crystal & space group & system & method & remark & result & lab value \\
\hline
orthorhombic Au$_{6}$ScY & Pmm2, #25 & - & r2SCAN & - & formation energy -0.71 eV per atom & - \\
monoclinic PbHfO$_{3}$ (lead hafnium oxide) & C2/m, #12 & - & HISS & - & computed band gap 3.56 eV & PbHfO3 (perovskite, Pbam): band gap 3.4 eV (optical measurement) \\
tetragonal U$_{2}$KCsO$_{7}$ & P4/mmm, #123 & - & r2SCAN & - & computed least direct gap with spin-orbit coupling 1.55 eV & - \\
rhombohedral PuTl$_{2}$BrCl$_{4}$ & R-3m, #166 & - & r2SCAN+rVV10 & - & electron mass (in the ab plane) 16 m_e & - \\
rhombohedral Pd$_{5}$Fe & R32, #155 & - & r2SCAN & - & bulk modulus 185 GPa & - \\
Cd2HgS3 & P1 & Bi substituting for Cd (site 2 of 3), 1 in 12 & r2SCAN+D4 & doubtful: it includes the strain energy of another functional's geometry & substitution energy 2.37 eV & - \\
tetragonal NbGaSr$_{2}$O$_{6}$ & I4/m, #87 & N on the O site, site 4e at 0 0 0.25 & r2SCAN with HSE06 band edges & - & zero phonon line (electron capture at charge 0) 3.34 eV; relaxation energy (electron capture at charge 0) 1.31 eV; mean phonon energy (electron capture at charge 0) 57 meV; lower bound on the Huang Rhys factor (electron capture at charge 0) 22.9; emission peak if radiative (electron capture at charge 0) 2.03 eV & - \\
tetragonal SrBaF$_{4}$ & P4/mmm, #123 & - & r2SCAN & - & vibrational free energy (50 K) 36 meV/atom; vibrational free energy (100 K) 33 meV/atom; vibrational free energy (200 K) 18 meV/atom; vibrational free energy (298 K) -8 meV/atom; vibrational free energy (600 K) -130 meV/atom; vibrational free energy (1000 K) -350 meV/atom & - \\